Simulation summary

DFT (r2SCAN) gives PbS₃ [P2₁/m] a bulk modulus K of 13 GPa.

DFT (r2SCAN) gives Ni₃Cu [P6̄m2] an average volume per atom of 10.8 Å³ per atom.

DFT (r2SCAN) predicts that La₃BeAlS₇ [P6₃] has an electric field gradient Vzz at La of 11.7 ×10²¹ V/m², a lanthanum electric field gradient (EFG) asymmetry parameter of 0.43, a La quadrupolar coupling magnitude of 58.4 MHz, a highest zero-field quadrupole resonance frequency of the La nuclei of 12.3 MHz, an electric field gradient Vzz at Be of 0.036 ×10²¹ V/m² and a beryllium electric field gradient (EFG) asymmetry parameter of 0.00.

hybrid DFT (HSE06) predicts that SrIn₂Cl₄ [C2/m] has a calculated direct gap Eg^dir of 3.53 eV and a calculated electronic band gap Eg with SOC included of 3.31 eV.

MACE-MPA-0 (machine-learned potential) predicts that Ta₅Cu [Cmmm] has a lowest Γ-point phonon frequency excluding acoustic modes (imaginary reported as negative) of 68.05 cm^-1.

HISS gives ScGe [Cmcm] an average DOS within approximately ±0.2 eV of the Fermi level of 0.362 states/eV per atom and an average vF of 6.277 10⁵ m/s.

B3LYP gives ferroelectric LiTaO₃ [R3c] an average volume per atom of 10.8 Å³ per atom. When LiTaO3 (R3c) is measured, the volume is 10.56 Å³/atom (diffraction).

hybrid DFT (HSE06) predicts that LiTlTiF6 [P312] (-1.5% biaxial strain in the (0001) plane) has a lattice parameter a of 5.196 Å, a c-axis length of 6.181 Å, a volumetric mass density of 4.288 g/cm^3, an average distance from each atom to its closest neighbor of 1.995 Å, a d_min(Tl–first shell) of 2.829 Å and a d_max from Tl to its first coordination shell of 2.829 Å.

PBEsol+DMFT at 600 K gives Cr₂GaN [P6₃/mmc] (double counting: following, bands: pbesol, kelvin: 600) a percentage of magnetic-ion-derived states at the poorer edge of the DMFT gap Eg, reported as 0 if Eg is zero or set by a wide band of 0.00 %.

r²SCAN+DMFT at 600 K with U = 4.4 eV, paramagnetic predicts that MgMo₂O₄ [Fd3̄m] (u: 4.4, double counting: following, bands: r2scan, kelvin: 600) has a DMFT long-time local moment along one axis in the paramagnetic state, maximum over sites of 2.57 μ_B and a max. local √⟨m_z²⟩ (DMFT) of 2.78 μ_B.

DFT (PBEsol) gives CaSc₂HfO₆ [P4/mmm] an average volume per atom of 12.2 Å³ per atom.

r²SCAN+rVV10 predicts that CaS(100) on CuInSe₂(110) has a work of separation of 0.569 J/m2, a shortest distance across the interface of 2.33 Å and an interface dipole Δ of -1.45 eV.

r²SCAN+D3(BJ) gives the point defect Si(As) in beta-As₂Te₃ (sublattice concentration 1/14) a lattice parameter a of 4.028 Å, a c-axis length of 29.82 Å, an average distance from the impurity site to the 6 nearest atoms of 2.808 Å and a volume change per atom of -0.659 %.

r²SCAN+rVV10 predicts that Tl₅Te₂I [I4/mcm] has a formation energy of -0.46 eV atom⁻¹. In the lab, it shows a formation enthalpy of -301.1 kJ/mol, or -0.3901 eV/atom (298 K, EMF).

DFT (r2SCAN) gives Sc₆CN₂S₃ [C2/m] a ρλ along the worst axis of 26.3 ×10⁻¹⁶ Ω m².

hybrid DFT (HSE06) gives Ba2SrZn3O6 [C2] a speed of sound (shear waves, polycrystal) of 2.564 km s⁻¹ and a Debye temperature from elastic constants of 337.6 K.

r²SCAN + SOC predicts that holes in K₂Au₂P₂Se₆ [C2/m] (remark: The undoped crystal's own electrons and holes change the coefficient by 10 μV/K or more up to 10¹⁸ per cm³ at 900 K, and the second set's often at heavier doping and lower temperature too. Those values hang on the gap, and on giving electrons and holes the same relaxation time. r2SCAN usually makes a gap too narrow. HSE06 gives these bands a gap of 1.74 eV) has a Seebeck coefficient S at T = 900 K and doping concentration 1e+18 cm⁻³ of 682 uV/K, a Seebeck coefficient S at T = 900 K and doping concentration 1e+19 cm⁻³ of 503 uV/K, a Seebeck coefficient S at T = 900 K and doping concentration 1e+20 cm⁻³ of 306 uV/K and a Seebeck coefficient S at T = 900 K and doping concentration 1e+21 cm⁻³ of 118 uV/K.

r²SCAN+rVV10 gives Tl₆I₅F [C2/m] a mean atoms-in-molecules (AIM) basin volume for Tl of 31.4 Å^3, a mean atoms-in-molecules (AIM) basin volume for I of 47.1 Å^3 and a mean atoms-in-molecules (AIM) basin volume for F of 15.8 Å^3.

DFT (r2SCAN) gives the (111) surface of W2C [Pbcn] a γ_surf of 2.82 J/m2.

DFT (r2SCAN) predicts that SrCu₂O₃ [Cmmm] (absolute temperature 300 K) has an upper cut-off frequency enclosing 50% of the integrated spectral thermal conductivity κ(ω) of 75 cm^-1 and an upper cut-off frequency enclosing 90% of the integrated spectral thermal conductivity κ(ω) of 244 cm^-1.

r²SCAN+rVV10 shifted to the HSE06 gap predicts that CaSn₂O₃ [Pnma] has a static refractive index n(0) of 2.33, a high-frequency dielectric constant of 5.44, a real part of the complex refractive index at 589 nm of 2.57, an optical birefringence (λ → ∞) of 0.076, a birefringence at a wavelength of 589 nm of 0.207 and a lowest photon energy with direct absorption coefficient α_dir ≥ 1 μm⁻¹ of 2.51 eV.

DFT (r2SCAN) gives the neutral point defect V(Cu) in SrCu₂Sb₂ [P4/nmm] (Wyckoff 2a, (x, y, z) = (0.75, 0.25, 0), Cu-rich chemical potentials) a formation energy of the unrelaxed defect of 0.24 eV and a change in net magnetic moment of 0.0 μ_B.

r²SCAN+rVV10 gives GdThTe₄ [Imm2] a net spin moment of 0.00 μ_B/atom.

DFT (r2SCAN) gives Ba₂LaB₁₈ [P4/mmm] a ρλ along the worst axis of 81.1 ×10⁻¹⁶ Ω m².